Simulation summary

- InKC2O6 in #148, +1.6% (0001) biaxial strain: HISS atomic volume 13.2 Å^3/atom
- Ga2MnTe3S in #1: r²SCAN+rVV10 constant-volume specific heat capacity at 298 K 0.271 J/g·K
- Sn3Si2Ge in #44: LDA atomic volume 26.1 Å^3/atom
- LuSn2 in Cmcm: r2SCAN vibrational Helmholtz free energy at 50 K 17 meV/atom, vibrational Helmholtz free energy at 100 K 10 meV/atom, vibrational Helmholtz free energy at 200 K -19 meV/atom, vibrational Helmholtz free energy at 298 K -60 meV/atom, vibrational Helmholtz free energy at 600 K -230 meV/atom, vibrational Helmholtz free energy at 1000 K -516 meV/atom
- SnCuLu in #194: r2SCAN ħω_p (intraband, unscreened) 3.69 eV, lowest bare plasma energy over all polarisations 2.58 eV, lowest plasmon energy 14.29 eV, plasmonic quality factor −ε_1/ε_2 at 633 nm 0.31, solar energy absorption of an opaque layer 45 %, light transmittance τ_v of a 10 nm layer 35 %
- BaCu2Sn in R-3m: HSE06 calculated band gap E_g 0.00 eV
- SnZn3Pt4Ba2 in #115: r2SCAN CIELAB lightness 81, a* 0.00, colour coordinate b* 14, CIELAB chroma C* 14
- Cu3MgO6H6Cl2 in #164: r²SCAN+D3 unit-cell parameter a 6.198 Å, length of lattice vector c 5.706 Å [lab value: a = 6.273, c = 5.747 Å (293 K, diffraction)]
- TiCu2Cs2Se4 in #132: r²SCAN+rVV10 shifted to the HSE06 gap zero-frequency electronic refractive index 2.39, ε_inf 5.70, real part of the complex refractive index at 589 nm 2.60, birefringence Δn at long wavelengths 0.173, refractive-index anisotropy at 589 nm 0.251, energy at which direct absorption first reaches 1 per micrometre 2.72 eV
- NbScSi2O8 in #119: r2SCAN ω_LO,max 1115 cm^-1
- TiMn3Ir2Al2 in P-4m2: r²SCAN+SOC magnetocrystalline anisotropy constant -5.86 MJ/m³, magnetocrystalline energy -1.4 meV per magnetic atom
- IrYSr3O6 in #167, temperature: 600 K: r2SCAN phonon thermal conductivity (κ_ph) 2.8 W/m-K, lattice thermal conductivity κ_pure of isotopically pure material 2.8 W/m-K, κ_ph with boundary scattering for 100 nm grains 2.4 W/m-K, phonon thermal diffusivity 1.0 mm²/s, C_V 2.76 MJ/(m³ K), specific-heat-weighted anharmonic phonon linewidth in percent of frequency 4.1
- trirutile-type MgTa2O6(100)/tetragonal SnO2(100) stack: r²SCAN+rVV10 with HSE06 band edges valence band offset of MgTa2O6 with respect to SnO2 0.0347 eV, conduction band offset of MgTa2O6 with respect to SnO2 1.63 eV
- Ga2AlHf in #123: MACE-MPA-0 (machine-learned potential) enthalpy of formation -0.37 eV atom⁻¹
- Ba5P4 in #62: r²SCAN+rVV10 and r²SCAN strongest IR peak position 159 cm^-1, intensity of the strongest IR band 1257 km/mol, total IR intensity 4396 km/mol, ω_LO,max 368 cm^-1
- cubic MnRb2F6: r²SCAN+U effective valence band density of states (300 K) 5.2e+21 cm^-3, energy separation to the next valence band of the same spin 0.00 eV, absolute energy difference between the majority- and minority-spin VBMs 0.26 eV
- ScLiS2 in #166: r2SCAN ε_inf 6.16, ionic part of the relative permittivity 13.0, refr. index 2.48, double refraction 0.338, normal-incidence reflectance below the band gap 0.181, electronic contribution to the polarizability 10.8 Å³ per formula unit
- SnSbTe4 in #12: r²SCAN+rVV10 C44 11.3 GPa, C55 5.0 GPa, C66 11.5 GPa, C15 1.1 GPa, C25 -3.4 GPa, C35 1.1 GPa
- YLaB12 in #123: r2SCAN (remark: metallic, and in good metals electrons carry most of the heat) B/G 1.60, longitudinal acoustic velocity 8.82 km s⁻¹, transverse speed of sound 5.15 km s⁻¹, Debye velocity 5.71 km s⁻¹, Debye temperature (Θ_D) 789 K, minimum lattice thermal conductivity 2.3 W/m-K
- GeRe2O6 in #60: r2SCAN shear modulus of elasticity 147 GPa, Young's modulus E 372 GPa
- C6H16BrN in P21: r²SCAN+rVV10 density of states effective mass for electrons 0.95 m₀, N_C (300 K) 2.3e+19 cm^-3, energy separation to the next conduction band 0.90 eV, effective mass (holes) 12 m₀, density-of-states mass m_d* for holes 20 m₀, effective valence band density of states (300 K) 2.2e+21 cm^-3
- C19H13ClN2O2 in P-1: r²SCAN+rVV10 average electron effective mass 13.00 m₀
- ZrIrZnAl in F-43m: r2SCAN 3p-projected electron count per Al site in the occupied bands 2.7, occupied Al 3p band centre relative to the VBM -3.56 eV
- hexagonal antiperovskite Ba3SbN, V(Ba) defect, in the growth environment that most promotes this defect: r²SCAN+rVV10 with HSE06 band edges formation energy ΔE_f with the Fermi level at the center of the bandgap 1.28 eV